Computed values

GaAl2As3 [C222] by r2SCAN -> hole mass (harmonic mean over directions) 0.221 m_e
La$_{3}$ZnGaSe$_{7}$ [P6$_{3}$], Ga antisite on the Zn site, in the growth that favours it most by r²SCAN+rVV10 with HSE06 band edges -> formation energy with Fermi level at valence band top (charge +1) -0.63 eV, formation energy with Fermi level at valence band top (charge 0) 0.42 eV, formation energy with Fermi level at valence band top (charge -1) 1.73 eV
SrMn$_{3}$Al$_{9}$ [C2/m] by r2SCAN -> energy of formation -0.24 eV/atom
CsTlNiBr6 [P312] by r²SCAN+U+rVV10 -> other spins edge below the valence band top 0.14 eV, other spins edge above the conduction band bottom 0.04 eV
HfMgTi$_{2}$P$_{2}$ [I4mm] by PBEsol -> energy of formation -0.87 eV/atom
rhombohedral Ca$_{2}$AsI (0001)/rhombohedral Sb$_{2}$Te$_{3}$ (0001) by r²SCAN+rVV10 with HSE06 band edges -> valence offset (film less substrate) -0.375 eV, conduction offset (film less substrate) 1.52 eV
Sr4BiAs2 [I-42d] by r²SCAN+rVV10 -> permittivity at 633 nm (ε1) 6.4, permittivity at 633 nm (ε2) 0.24
Li$_{2}$Mg$_{2}$(SO$_{4}$)$_{3}$ [Pbcn] by HSE06 -> theoretical least direct gap 7.77 eV, theoretical band gap with spin-orbit coupling 7.77 eV
TiGe [Fm$\bar{3}$m] by r2SCAN -> volume 17.3 Å³/atom
ErScNb$_{2}$Ru$_{4}$ [P4/mmm] by r2SCAN -> volume 16.4 Å³/atom
VMn$_{2}$Rh [P4/mmm] by r2SCAN -> states at the Fermi level per eV per atom of its element (V 3d) 0.29, states at the Fermi level per eV per atom of its element (Mn 3d) 0.22, states at the Fermi level per eV per atom of its element (Rh 4d) 0.38
NdCuGa$_{3}$ [I4mm] by HSE12 -> volume 18.5 Å³/atom; vs lab value: volume = 18.29 Å³/atom (200 K, diffraction)